At the HSE06 hybrid DFT level, Pd6IrPt [P4/mmm] (remark: doubtful: it includes the strain energy of another functional's geometry) shows a formation enthalpy of 0.05 eV/atom.

According to PET-MAD-S 1.6+D3(BJ) (machine-learned potential), Br1 H1 I1 Y1 [P6₃mc] has a formation enthalpy of -1.75 eV/atom.

According to PET-OMat-S (machine-learned potential), Hf1 In1 Nb1 [I4mm] has a formation enthalpy of -0.03 eV/atom.

According to r2SCAN meta-GGA, Bi1 Ge2 In1 Se5 [Cm] has a formation enthalpy of -0.33 eV/atom.

According to DFT (PBEsol), Al1 As2 Ga2 In1 Sb2 [Pm] has a formation enthalpy of -0.18 eV/atom.

According to optB88-vdW, F1 O5 Pb1 Se1 V1 [Pbca] has a formation enthalpy of -1.88 eV/atom.

According to r2SCAN+rVV10, SiSe2 [P21/c] has a formation enthalpy of -0.50 eV/atom. Experimentally, SiSe2 (Ibam) has a formation enthalpy of -180 kJ/mol (298 K, thermochemical tables).

According to r2SCAN+rVV10, Se3 Si1 [Pc] has a formation enthalpy of -0.35 eV/atom.

At the r2SCAN+rVV10 level, Cs3DyY2S6 [C2/m] shows a formation enthalpy of -2.18 eV/atom.

At the DFT (PBEsol) level, C1 N2 Sn1 [R3̄m] shows a formation enthalpy of 0.19 eV/atom.

According to r2SCAN+U, Ag3 Cr1 F8 [C222] has a formation enthalpy of -1.84 eV/atom.

According to r2SCAN meta-GGA, NaCr3Te3 [P63/m] has a formation enthalpy of -0.47 eV/atom.

According to r2SCAN meta-GGA, Al2 As3 In2 Sb1 [Cm] has a formation enthalpy of -0.43 eV/atom.

According to DFT (PBEsol), In3 Se1 [R3̄m] has a formation enthalpy of -0.20 eV/atom.

According to r2SCAN meta-GGA, W7Si3 [P4/nmm] has a formation enthalpy of -0.14 eV/atom.

According to r2SCAN meta-GGA, Ir1 Y2 [Fm3̄m] has a formation enthalpy of -0.72 eV/atom.

According to DFT-LDA, Ga7 P4 Sb3 [R3m] (remark: doubtful: it includes the strain energy of another functional's geometry) has a formation enthalpy of -0.20 eV/atom.

At the AM05 level, Mg3 Os1 Sc2 [P4/mmm] shows a formation enthalpy of -0.21 eV/atom.

At the r2SCAN meta-GGA level, Cu2AsPS4 [Pmn21] shows a formation enthalpy of -0.17 eV/atom.

According to WC, Ag1 Cu2 P1 Se4 [I4̄2m] has a formation enthalpy of -0.12 eV/atom.

At the DFT (PBE) level, Na1 S2 Yb1 [R3̄m] shows a formation enthalpy of -1.57 eV/atom.

At the r2SCAN+rVV10 level, Ge2 Rh3 Sr1 [P6/mmm] shows a formation enthalpy of -0.76 eV/atom.

According to r2SCAN0, O28 Os1 Si7 Y8 [Cm] has a formation enthalpy of -3.37 eV/atom.

According to RPA@r2SCAN, OsN₂ (osmium dinitride) [Pnnm] has a formation enthalpy of 0.62 eV/atom.

At the r2SCAN+rVV10 level, KAs4O6Br [P6/mmm] shows a formation enthalpy of -1.44 eV/atom.

At the r2SCAN meta-GGA level, Al1 Ga2 In1 O6 [C2/c] shows a formation enthalpy of -2.30 eV/atom.

At the r2SCAN+rVV10 level, antifluorite dirubidium selenide [Fm3̄m] shows a formation enthalpy of -1.26 eV/atom.

According to SG4, Ba2TeSe2 [I4/mmm] has a formation enthalpy of -1.59 eV/atom.

At the optB88-vdW level, monoclinic Ga2S3 [Cc] shows a formation enthalpy of -0.72 eV/atom. As measured, Ga2S3 (Cc) has a formation enthalpy of -516 kJ/mol (298 K, thermochemical tables).

At the r2SCAN+rVV10 level, Fe2 Pd1 Sb6 [P2₁] shows a formation enthalpy of -0.09 eV/atom.

According to r2SCAN+rVV10, Tl2YPaSe4 [P2/m] has a formation enthalpy of -1.35 eV/atom.

At the DFT (PBEsol) level, LaScO₃ (lanthanum scandium oxide) [R3c] shows a formation enthalpy of -3.62 eV/atom.